When AlInCdO4 [R3m] is calculated with DFT-LDA, the bulk modulus is 171 GPa.

When BeBaSiO4 [Cm] is calculated with r2SCAN meta-GGA, the electronic permittivity by r2SCAN is 2.82.

We ran BLYP on ScKO2 [R-3m] and found that its shear modulus (Hill average) is 62.53 GPa, its Young's modulus (Hill average) is 154.3 GPa, its elastic constant C11 is 210.3 GPa, its elastic constant C12 is 59.25 GPa and its elastic constant C13 is 36.48 GPa.

We ran r2SCAN meta-GGA on BaPb2P2 [R3m] and found that its formation energy is -0.62 eV/atom.

We ran DFT-LDA on AuSc [Pm-3m] and found that its density of states within about 0.2 eV of the Fermi level is 0.782 states/eV per atom and its mean Fermi velocity is 5.115 10⁵ m/s.

When boron phosphate [Pc] is calculated with r2SCAN meta-GGA, the density is 2.82 g/cm³, the energy above competing phases is 7 meV/atom and the cohesive energy is 5.96 eV/atom. In the lab, BPO4 (tetragonal, I-4) shows a density of 2.804 g/cm³ (X-ray density, grown by chemical transport).

When AuMn2Na3O6 [P-1] is calculated with r²SCAN+U+rVV10, the density is 5.71 g/cm³.

When MgB [P63/mmc] is calculated with r2SCAN meta-GGA, the resistivity at 300 K of a square wire 8 nm wide in r2SCAN is 20.2 μΩ cm.

We ran r2SCAN meta-GGA on ZnCo8Fe14Zr6 [Fm-3m] and found that its magnetic moment is 1.52 μB/atom.

When Al2LiSiBr11 [P1] is calculated with r2SCAN meta-GGA, the calculated least direct gap is 4.66 eV.

We ran MACE-MPA-0 (machine-learned potential) on tetragonal diplatinum silicide (-1% isotropic strain within the (001) plane) and found that its volume is 15.5 Å³/atom. In the lab, unstrained Pt2Si (I4/mmm) shows a volume of 15.49 Å³/atom (diffraction).

We ran DFT (PBEsol) on Cu3InGa2O6 [C2/m] and found that its density is 6.345 g/cm³, its mean distance to the nearest neighbour is 1.893 Å, its lattice constant a is 5.338 Å, its lattice constant b is 9.249 Å, its lattice constant c is 6.007 Å and its β of the conventional cell is 107.3 °.

When NaNi2O4 [R-3m] is calculated with r²SCAN+U, the density is 4.43 g/cm³ and the energy above competing phases is 13 meV/atom.

We ran r2SCAN meta-GGA on ordered Ge0.5Sn2.5N4 [F-43m] (ε = +3% along [001], all other strain components zero) (remark: doubtful) and found that its hole mass (harmonic mean over directions) is 0.774 m_e.

We ran r2SCAN meta-GGA on hafnium monosulfide [Fm-3m] and found that its formation energy is -1.24 eV/atom.

We ran DFT (PBEsol) on AlAg2Sc [Fm-3m] (lattice parameters set to LiAg2Al values) and found that its mean distance to the nearest neighbour is 2.700 Å and its mean distance from the Sc site to its 8 nearest neighbours is 2.700 Å.

We ran vdW-DF2 on Bi replacing Ti in TiHf3S5Se3 [P3m1] (1 in every 4 substituted) (remark: doubtful: it includes the strain energy of another functional's geometry) and found that its substitution energy is 3.76 eV.

We ran r²SCAN+rVV10 on ScCa3Sb3 [R3c] and found that its magnetic moment is 0.00 μB/atom.

We ran DFT (PBE) on Cs4I2O9 [P-6m2] (spin-paired calculation) and found that its volume is 22.9 Å³/atom.

We ran r2SCAN meta-GGA on CrKCs2O3 [P213] and found that its magnetic moment is 0.43 μB/atom.

We ran r2SCAN meta-GGA on OsBaNaH7 [C2221] and found that its density is 4.67 g/cm³ and its cohesive energy is 3.21 eV/atom.

We ran DFT (PBEsol) on L12 In3Y and found that its electron-phonon coupling constant λ is 0.473 and its electrons' mean free path at 300 K is 9.610 nm.

We ran r²SCAN+U+rVV10 on chromium(III) fluoride [R-3c] and found that its magnetic moment is 0.00 μB/atom.

When Ga2AlAs3 [I-4m2] (+1.5% uniaxial strain along [100]) is calculated with PET-MAD-S 1.6 (machine-learned potential), the volume is 23.0 Å³/atom.

We ran r²SCAN+rVV10 on InTeBr [P21/c] and found that its density is 5.14 g/cm³, its energy above competing phases is -10 meV/atom and its cohesive energy is 2.90 eV/atom.

We ran DFT (PBEsol) on C replacing N (next to 4 Ga) in Ga2InN3 [P63mc] (5.56% C doping) and found that its lattice constant a is 3.294 Å, its lattice constant c is 16.30 Å, its mean distance from the doped site to its 4 nearest neighbours is 1.983 Å and its change in volume per atom is 0.534 %.

When Na-doped (10^19.83 cm⁻³) SnSe alloyed with 30% SnS and grown at 300 °C with an anion share of 1 is calculated with VASP (PBEsol with hybrid band edges), the log10 of the holes per cm³ is 19.83, the log10 of the compensating charge per cm³ is 14.74, the log10 of the solubility per cm³ is 19.51 and the supersaturation is 0.0884 eV.

When zinc-blende indium phosphide [F-43m] (ε = +2% along [111], all other strain components zero) is calculated with LAK, the energy relative to the unstrained cell is 3.653 meV/atom and the uniaxial stress, positive in tension is 2.299 GPa.

When TiSi2O6 [C2] is calculated with DFT (PBEsol) (remark: doubtful), the electron effective mass is 5.77 m_e.

We ran r2SCAN meta-GGA on CuCaNa2H5 [I4/mcm] and found that its formation energy is -0.37 eV/atom.

We ran r2SCAN meta-GGA on thallium niobate [C2/m] and found that its density is 6.86 g/cm³, its energy above competing phases is -31 meV/atom and its cohesive energy is 5.73 eV/atom.

We ran r²SCAN+U on Mn3HF5 [I41md] and found that its bulk modulus is 86 GPa.